Computed values

Compound & Space group & System & expt. & Theory & Remark & Result \\
\hline
bct In & - & -1.5% biaxial strain in the (100) plane & unstrained In (I4/mmm): plasma energy = 10.9 eV (unrestricted Drude plus two-Lorentz fit) & r2SCAN meta-GGA & - & density of electronic states g(E) within roughly 0.2 eV on either side of the Fermi level 0.389 states/eV per atom; ⟨vF⟩ 16.86 10⁵ m/s; direction-averaged Drude plasma frequency 10.80 eV; ρ0λ averaged over transport directions 7.301 10⁻¹⁶ Ω m²; mean in-plane normal stress in the tension-positive convention -0.988 GPa \\
tetragonal Co3GeAl2 & #123 & - & - & DFT-LDA & - & density of electronic states g(E) within roughly 0.2 eV on either side of the Fermi level 0.811 states/eV per atom; largest local spin magnetic moment μ_spin 0.000 Bohr magnetons \\
L12 PdCu3 & #221 & at 3 GPa & - & DFT-LDA & - & density of electronic states g(E) within roughly 0.2 eV on either side of the Fermi level 0.369 states/eV per atom; ⟨vF⟩ 7.100 10⁵ m/s \\
hexagonal RhSn & #194 & - & - & optB88-vdW & - & density of electronic states g(E) within roughly 0.2 eV on either side of the Fermi level 0.388 states/eV per atom \\
Ni2B & I4/mcm & +1.2% uniaxial strain along [001] & - & OFR2 & - & density of electronic states g(E) within roughly 0.2 eV on either side of the Fermi level 0.593 states/eV per atom; ΔE vs. the undeformed cell 1.000 meV atom⁻¹; axial stress under uniaxial loading (tensile positive) 3.404 GPa \\
orthorhombic Pd2CdIn5 & #38 & at 1 GPa & - & WC & - & density of electronic states g(E) within roughly 0.2 eV on either side of the Fermi level 0.343 states/eV per atom \\
monoclinic CuPdIn & #12 & - & - & DFT-LDA & - & density of electronic states g(E) within roughly 0.2 eV on either side of the Fermi level 0.386 states/eV per atom \\
hexagonal Au5Al & #189 & (10-10) surface, 4.3 Å film & - & r2SCAN meta-GGA & doubtful & density of electronic states g(E) within roughly 0.2 eV on either side of the Fermi level 0.295 states/eV per atom \\